Calculated properties

crystal, space group, system, functional, remark, result, measured
Fe3O4, Imma, "double counting: following, kelvin: 600", "PBEsol+DMFT at 600 K, paramagnetic", probably too wide, computed energy gap of the paramagnetic state from dynamical mean-field theory 4.0 eV, -
NiLiO2, Pmmn, "double counting: following, kelvin: 600", "PBEsol+DMFT at 600 K, paramagnetic", -, computed energy gap of the paramagnetic state from dynamical mean-field theory 0.0 eV; correlation-induced mass enhancement calculated with DMFT 3.9; coefficient of the T-linear electronic heat capacity per formula unit in DMFT 10.0 mJ/(mol K²); maximum single-axis long-lived local moment of the paramagnetic phase from DMFT 0.8 Bohr magnetons; max. local √⟨m_z²⟩ (DMFT) 1.38 Bohr magnetons, NiLiO2 (R-3m): band gap 0.4 eV (powder)
cubic spinel Cr2CdO4, -, "double counting: following, kelvin: 600", "PBEsol+DMFT at 600 K, paramagnetic", -, computed energy gap of the paramagnetic state from dynamical mean-field theory 2.9 eV; maximum single-axis long-lived local moment of the paramagnetic phase from DMFT 2.9 Bohr magnetons; max. local √⟨m_z²⟩ (DMFT) 3.07 Bohr magnetons, -
Mn2O3, Ia-3, "double counting: following, kelvin: 600", "PBEsol+DMFT at 600 K, paramagnetic", -, computed energy gap of the paramagnetic state from dynamical mean-field theory 0.6 eV; maximum single-axis long-lived local moment of the paramagnetic phase from DMFT 3.9 Bohr magnetons; max. local √⟨m_z²⟩ (DMFT) 4.01 Bohr magnetons, "Mn2O3 (Ia-3): band gap 1.4 eV (film, optical absorptance)"
Ni3Na2KO6, C2/m, "double counting: following, kelvin: 600", "PBEsol+DMFT at 600 K, paramagnetic", -, computed energy gap of the paramagnetic state from dynamical mean-field theory 0.0 eV; maximum single-axis long-lived local moment of the paramagnetic phase from DMFT 1.0 Bohr magnetons; max. local √⟨m_z²⟩ (DMFT) 1.35 Bohr magnetons, -
TiMnLiBr6, P312, "double counting: following, kelvin: 600", "PBEsol+DMFT at 600 K, paramagnetic", -, computed energy gap of the paramagnetic state from dynamical mean-field theory 0.8 eV; maximum single-axis long-lived local moment of the paramagnetic phase from DMFT 4.9 Bohr magnetons; max. local √⟨m_z²⟩ (DMFT) 4.87 Bohr magnetons, -
Ga2MnLiO5, C2/m, "double counting: following, kelvin: 600", "PBEsol+DMFT at 600 K, paramagnetic", -, computed energy gap of the paramagnetic state from dynamical mean-field theory 2.0 eV; maximum single-axis long-lived local moment of the paramagnetic phase from DMFT 3.9 Bohr magnetons; max. local √⟨m_z²⟩ (DMFT) 3.99 Bohr magnetons, -
GaSc2MnO6, P-6m2, "double counting: following, kelvin: 600", "PBEsol+DMFT at 600 K, paramagnetic", -, computed energy gap of the paramagnetic state from dynamical mean-field theory 1.0 eV; maximum single-axis long-lived local moment of the paramagnetic phase from DMFT 3.8 Bohr magnetons; max. local √⟨m_z²⟩ (DMFT) 3.92 Bohr magnetons, -
FeLi2O3, Cc, "double counting: following, kelvin: 600", "PBEsol+DMFT at 600 K, paramagnetic", -, computed energy gap of the paramagnetic state from dynamical mean-field theory 0.3 eV; maximum single-axis long-lived local moment of the paramagnetic phase from DMFT 3.8 Bohr magnetons; max. local √⟨m_z²⟩ (DMFT) 3.95 Bohr magnetons, -
Mn13Lu2O16, C2/m, "double counting: following, kelvin: 600", "PBEsol+DMFT at 600 K, paramagnetic", -, computed energy gap of the paramagnetic state from dynamical mean-field theory 3.2 eV; maximum single-axis long-lived local moment of the paramagnetic phase from DMFT 4.9 Bohr magnetons; max. local √⟨m_z²⟩ (DMFT) 4.87 Bohr magnetons, -
VRbCl3, P63/mmc, "double counting: following, kelvin: 600", "PBEsol+DMFT at 600 K, paramagnetic", -, computed energy gap of the paramagnetic state from dynamical mean-field theory 2.7 eV; maximum single-axis long-lived local moment of the paramagnetic phase from DMFT 2.9 Bohr magnetons; max. local √⟨m_z²⟩ (DMFT) 3.02 Bohr magnetons, -
CoCsCl3, P63/mmc, "double counting: following, kelvin: 600", "PBEsol+DMFT at 600 K, paramagnetic", -, computed energy gap of the paramagnetic state from dynamical mean-field theory 3.9 eV; maximum single-axis long-lived local moment of the paramagnetic phase from DMFT 2.9 Bohr magnetons; max. local √⟨m_z²⟩ (DMFT) 2.89 Bohr magnetons, -
Mn2GeO4, Cmcm, "double counting: following, kelvin: 600", "PBEsol+DMFT at 600 K, paramagnetic", -, computed energy gap of the paramagnetic state from dynamical mean-field theory 3.1 eV; maximum single-axis long-lived local moment of the paramagnetic phase from DMFT 4.9 Bohr magnetons; max. local √⟨m_z²⟩ (DMFT) 4.87 Bohr magnetons, -
FeTe, I-4m2, "double counting: following, kelvin: 600", "PBEsol+DMFT at 600 K, paramagnetic", -, computed energy gap of the paramagnetic state from dynamical mean-field theory 1.0 eV; maximum single-axis long-lived local moment of the paramagnetic phase from DMFT 3.7 Bohr magnetons; max. local √⟨m_z²⟩ (DMFT) 3.79 Bohr magnetons, -
MnBeSiO4, I-4, "double counting: following, kelvin: 600", "PBEsol+DMFT at 600 K, paramagnetic", -, computed energy gap of the paramagnetic state from dynamical mean-field theory 5.4 eV; maximum single-axis long-lived local moment of the paramagnetic phase from DMFT 4.9 Bohr magnetons; max. local √⟨m_z²⟩ (DMFT) 4.87 Bohr magnetons, -
Ca2FeO4, C2/m, "double counting: following, kelvin: 600", "PBEsol+DMFT at 600 K, paramagnetic", -, computed energy gap of the paramagnetic state from dynamical mean-field theory 1.4 eV; maximum single-axis long-lived local moment of the paramagnetic phase from DMFT 3.9 Bohr magnetons; max. local √⟨m_z²⟩ (DMFT) 3.98 Bohr magnetons, -